crystal, symmetry, system, functional, result, experiment
Ga3Bi, "Pm-3m, no. 221", -, r²SCAN, energy above the convex hull 257 meV/atom; atomization energy per atom 2.46 eV atom⁻¹; DOS at EF 0.44 per eV per atom; unrenormalised electronic heat capacity coefficient 4.12 mJ/(mol K²); crystal density 7.70 g/cm^3; ΔHf (incl. SOC) 0.257 eV atom⁻¹, -
Pd2CuAg, "R3m, no. 160", -, r²SCAN, energy above the convex hull 33 meV/atom; atomization energy per atom 3.81 eV atom⁻¹; DOS at EF 0.48 per eV per atom; unrenormalised electronic heat capacity coefficient 4.48 mJ/(mol K²); crystal density 10.85 g/cm^3, -
ScNi4Zn, "F-43m, no. 216", -, r²SCAN, energy above the convex hull 0.0 meV/atom; atomization energy per atom 4.40 eV atom⁻¹; DOS at EF 0.59 per eV per atom; unrenormalised electronic heat capacity coefficient 8.40 mJ/(mol K²); crystal density 7.66 g/cm^3, -
CaZr(SO4)3, R3c, -, r²SCAN, heat capacity at 50 K and constant volume 68 J/(mol K); heat capacity at 100 K and constant volume 134 J/(mol K); heat capacity at 200 K and constant volume 218 J/(mol K); heat capacity at 298 K and constant volume 274 J/(mol K); heat capacity at 600 K and constant volume 360 J/(mol K); heat capacity at 1000 K and constant volume 398 J/(mol K), -
Y4Pt3Au, Pmm2, -, r²SCAN, energy above the convex hull 7 meV/atom; atomization energy per atom 5.87 eV atom⁻¹; DOS at EF 0.65 per eV per atom; unrenormalised electronic heat capacity coefficient 12.32 mJ/(mol K²); crystal density 10.48 g/cm^3; ΔHf (incl. SOC) -1.236 eV atom⁻¹, -
La4PdGe3, "Pmm2, no. 25", -, r²SCAN, energy above the convex hull 94 meV/atom; atomization energy per atom 4.82 eV atom⁻¹; DOS at EF 0.67 per eV per atom; unrenormalised electronic heat capacity coefficient 12.72 mJ/(mol K²); crystal density 6.76 g/cm^3, -
IrRh2Co4Ni, "I4/mmm, no. 139", -, PBEsol+DMFT, electronic specific-heat coefficient γ 105.84 mJ/(mol K²), -
Zr4C3N, "R-3m, no. 166", -, r²SCAN, energy above the convex hull 7 meV/atom; atomization energy per atom 7.58 eV atom⁻¹; DOS at EF 0.14 per eV per atom; unrenormalised electronic heat capacity coefficient 2.64 mJ/(mol K²); crystal density 6.70 g/cm^3, -
Ba2MgC6O6N6, "R-3, no. 148", -, r²SCAN, heat capacity at 50 K and constant volume 52 J/(mol K); heat capacity at 100 K and constant volume 128 J/(mol K); heat capacity at 200 K and constant volume 220 J/(mol K); heat capacity at 298 K and constant volume 286 J/(mol K); heat capacity at 600 K and constant volume 410 J/(mol K); heat capacity at 1000 K and constant volume 472 J/(mol K), -
La2AcS3, Immm, -, r²SCAN+rVV10, energy above the convex hull 7 meV/atom; atomization energy per atom 6.00 eV atom⁻¹; DOS at EF 0.56 per eV per atom; unrenormalised electronic heat capacity coefficient 7.92 mJ/(mol K²); crystal density 6.35 g/cm^3; ΔHf (incl. SOC) -2.410 eV atom⁻¹, -
Hf3Fe2Zn, "P4/mmm, no. 123", -, r²SCAN, energy above the convex hull 54 meV/atom; atomization energy per atom 5.16 eV atom⁻¹; DOS at EF 0.49 per eV per atom; unrenormalised electronic heat capacity coefficient 6.96 mJ/(mol K²); crystal density 12.02 g/cm^3; ΔHf (incl. SOC) -0.185 eV atom⁻¹, -
ScMn2, "Fd-3m, no. 227", -, PBEsol+DMFT, electronic specific-heat coefficient γ 15.948 mJ/(mol K²), -
BaSeO3, "P2_1/m, no. 11", -, PET-OMAD-S (machine-learned potential), softest optical mode frequency at q = 0 (negative if unstable) 64.63 cm^-1; directionally averaged linear coefficient of thermal expansion (CTE) at 300 K 26.48 ppm/K; mean Gruneisen parameter ⟨γ⟩ (300 K) 1.761; heat capacity at constant pressure (300 K) 105.75 J/(mol K); entropy at 298.15 K 141.60 J/(mol K), "standard entropy = 145.59 J/(mol K) (298.15 K, derived from Gibbs energy and enthalpy)"
LuN, "Fm-3m, no. 225", temperature: 300, "PET-MAD, anharmonic (SCPH), at 300 K, on a structure that the potential relaxed and DFT didn't", "MLIP-based SCPH volume V at T = 300 K 13.22 Å^3/atom; lattice vibrational entropy at T = 300 K (SCPH, ML force field) 46.2 J/(mol K)", volume = 13.53 Å³/atom (diffraction)
arsenopyrite FeAsS, -, 1.5 GPa, GGA-PBEsol, softest optical mode frequency at q = 0 (negative if unstable) 143.6 cm^-1; directionally averaged linear coefficient of thermal expansion (CTE) at 300 K 6.808 ppm/K; mean Gruneisen parameter ⟨γ⟩ (300 K) 1.382; heat capacity at constant pressure (300 K) 63.48 J/(mol K); entropy at 298.15 K 60.36 J/(mol K), "FeAsS (P21/c) at ambient pressure: linear thermal expansion coefficient = 10.3 10⁻⁶/K (300 to 673 K, in situ synchrotron X-ray diffraction); FeAsS (arsenopyrite, P21/c) at ambient pressure: heat capacity = 68.44 J/(mol K) (298 K), standard entropy = 68.5 J/(mol K) (298 K)"
Y2CoGa3, "Cm, no. 8", -, r²SCAN, energy above the convex hull 58 meV/atom; atomization energy per atom 4.16 eV atom⁻¹; DOS at EF 0.44 per eV per atom; unrenormalised electronic heat capacity coefficient 6.24 mJ/(mol K²); crystal density 6.33 g/cm^3, -
Y3AgGa3, "C2/m, no. 12", -, r²SCAN, energy above the convex hull 19 meV/atom; atomization energy per atom 4.06 eV atom⁻¹; DOS at EF 0.49 per eV per atom; unrenormalised electronic heat capacity coefficient 8.12 mJ/(mol K²); crystal density 6.11 g/cm^3, -
Hf2ZrTiN2, "Amm2, no. 38", -, PBEsol+DMFT, electronic specific-heat coefficient γ 7.374 mJ/(mol K²), -
hexagonal Ta2N, "P-31m, no. 162", -, r²SCAN, vib. entropy (50 K) 5.4 J/(mol K); vib. entropy (100 K) 22.5 J/(mol K); vib. entropy (200 K) 52.5 J/(mol K); vib. entropy (298 K) 75.0 J/(mol K); vib. entropy (600 K) 121.5 J/(mol K); vib. entropy (1000 K) 158.4 J/(mol K), Ta2N (hexagonal): standard entropy = 74.5 J/(mol K) (298 K)
SrInAlTe4, "P4/nbm, no. 125", -, "r²SCAN, harmonic", "upper-to-lower edge frequency ratio of the lowest phonon band gap (r2SCAN, 1 if no gap) 1.09; vibrational zero-point energy at the r²SCAN level 22.7 meV/atom; vibrational entropy S_vib at 298 K (r2SCAN) 307.3 J/(mol K)", -
HfZrGeC, P-6m2, -, r²SCAN, energy above the convex hull 84 meV/atom; atomization energy per atom 6.78 eV atom⁻¹; DOS at EF 0.35 per eV per atom; unrenormalised electronic heat capacity coefficient 3.28 mJ/(mol K²); crystal density 9.08 g/cm^3; ΔHf (incl. SOC) -0.896 eV atom⁻¹, -
La4SiTe3, "I4/mmm, no. 139", -, r²SCAN+rVV10, energy above the convex hull 27 meV/atom; atomization energy per atom 5.28 eV atom⁻¹; DOS at EF 0.44 per eV per atom; unrenormalised electronic heat capacity coefficient 8.40 mJ/(mol K²); crystal density 6.08 g/cm^3; ΔHf (incl. SOC) -1.621 eV atom⁻¹, -
NbCoRhPt, "Pmmm, no. 47", -, r²SCAN, energy above the convex hull 12 meV/atom; atomization energy per atom 6.06 eV atom⁻¹; DOS at EF 0.31 per eV per atom; unrenormalised electronic heat capacity coefficient 2.88 mJ/(mol K²); crystal density 13.14 g/cm^3; ΔHf (incl. SOC) -0.490 eV atom⁻¹, -
chalcopyrite MgSnSb2, -, -, PET-OMAD-S (machine-learned potential), softest optical mode frequency at q = 0 (negative if unstable) 50.21 cm^-1; directionally averaged linear coefficient of thermal expansion (CTE) at 300 K -3.372 ppm/K; mean Gruneisen parameter ⟨γ⟩ (300 K) -0.376; heat capacity at constant pressure (300 K) 95.20 J/(mol K); entropy at 298.15 K 160.88 J/(mol K), -
CaYAgZn, "P4mm, no. 99", -, r²SCAN, energy above the convex hull 35 meV/atom; atomization energy per atom 2.95 eV atom⁻¹; DOS at EF 0.61 per eV per atom; unrenormalised electronic heat capacity coefficient 5.80 mJ/(mol K²); crystal density 5.24 g/cm^3, -
Nb2NiAs, "P2_1/m, no. 11", -, r²SCAN, energy above the convex hull 5 meV/atom; atomization energy per atom 5.64 eV atom⁻¹; DOS at EF 0.58 per eV per atom; unrenormalised electronic heat capacity coefficient 5.44 mJ/(mol K²); crystal density 8.63 g/cm^3, -
Cr2FeAl, Pmmm, +2.4% biaxial strain in the (001) plane, PBEsol+DMFT, electronic specific-heat coefficient γ 21.184 mJ/(mol K²), -
Hf2Rh3Pt3, "Pmmm, no. 47", -, r²SCAN, energy above the convex hull 0.0 meV/atom; atomization energy per atom 6.78 eV atom⁻¹; DOS at EF 0.68 per eV per atom; unrenormalised electronic heat capacity coefficient 12.80 mJ/(mol K²); crystal density 16.78 g/cm^3; ΔHf (incl. SOC) -1.009 eV atom⁻¹, -
LaPdSb, "P6_3mc, no. 186", -, r²SCAN+rVV10, energy above the convex hull 0.0 meV/atom; atomization energy per atom 5.09 eV atom⁻¹; DOS at EF 0.13 per eV per atom; unrenormalised electronic heat capacity coefficient 0.90 mJ/(mol K²); crystal density 8.09 g/cm^3; ΔHf (incl. SOC) -1.263 eV atom⁻¹, -
CaY2Zn3, "P4/mmm, no. 123", -, r²SCAN, energy above the convex hull 12 meV/atom; atomization energy per atom 2.80 eV atom⁻¹; DOS at EF 0.70 per eV per atom; unrenormalised electronic heat capacity coefficient 9.84 mJ/(mol K²); crystal density 4.94 g/cm^3, -
BiTeS, "C2/m, no. 12", -, r²SCAN+rVV10, energy above the convex hull 53 meV/atom; atomization energy per atom 2.99 eV atom⁻¹; DOS at EF 0.05 per eV per atom; unrenormalised electronic heat capacity coefficient 0.33 mJ/(mol K²); crystal density 6.71 g/cm^3; ΔHf (incl. SOC) -0.187 eV atom⁻¹, -
Sr6Mg23, "Fm-3m, no. 225", -, r²SCAN, vib. entropy (50 K) 102 J/(mol K); vib. entropy (100 K) 345 J/(mol K); vib. entropy (200 K) 745 J/(mol K); vib. entropy (298 K) 1012 J/(mol K); vib. entropy (600 K) 1505 J/(mol K); vib. entropy (1000 K) 1870 J/(mol K), -